First-principles data

With HSE06+D3, we obtain for spinel Cr2CdSe4 (remark: D3 may have made this false) a Debye temperature θD of 264 K. Measurements on it find a Debye temperature of 237 K (polycrystal, calorimetric, low-temperature heat capacity).